Calculated properties

Q: What does r²SCAN+DMFT at 600 K with a fixed double counting give for Ni₃Pd₂Cu₃ (space group P4mm, No. 99) (double counting: fixed, bands: r2scan, kelvin: 600)?
A: The magnetic-ion share of the DMFT DOS at the gap edge where that share is smaller (0 if gapless or if a wide band sets the gap) is 0.00 % and the electronic heat capacity coefficient by DMFT is 57.6 mJ/(mol K²).

Q: What does r²SCAN+DMFT at 600 K with a fixed double counting give for Y12Fe5Pb (space group Immm) (double counting: fixed, bands: r2scan, kelvin: 600)?
A: The magnetic-ion share of the DMFT DOS at the gap edge where that share is smaller (0 if gapless or if a wide band sets the gap) is 0.00 % and the electronic heat capacity coefficient by DMFT is 67 mJ/(mol K²).

Q: What does r²SCAN+DMFT at 600 K with a fixed double counting give for orthorhombic cobalt ditelluride (CoTe2) (space group Pnnm, No. 58)?
A: The magnetic-ion share of the DMFT DOS at the gap edge where that share is smaller (0 if gapless or if a wide band sets the gap) is 0.00 % and the electronic heat capacity coefficient by DMFT is 14.22 mJ/(mol K²).
In the lab, it shows a Sommerfeld coefficient of 12.45 mJ/(mol K²) (below 7 K, from the heat capacity, on a single crystal).

Task: estimate the PBEsol+DMFT at 600 K with a fixed double counting result for Co₂Sn₁₃ (space group P1̄, No. 2).
Answer: magnetic-ion share of the DMFT DOS at the gap edge where that share is smaller (0 if gapless or if a wide band sets the gap) 0.00 % and electronic heat capacity coefficient by DMFT 14.7 mJ/(mol K²)